YHfCu4 (No. 123)
functional: r²SCAN
volume: 16.1 Å³/atom

hexagonal InGaO3, -2.25% uniaxial strain along [11-20]
functional: DFT-LDA
volume: 11.3 Å³/atom
measured: unstrained InGaO3 (P63/mmc): volume = 11.42 Å³/atom (diffraction)

Mg3ZrAu2 (No. 26)
functional: r²SCAN
volume: 19.2 Å³/atom

LiMgScWN4 (No. 7)
functional: r²SCAN
volume: 12.2 Å³/atom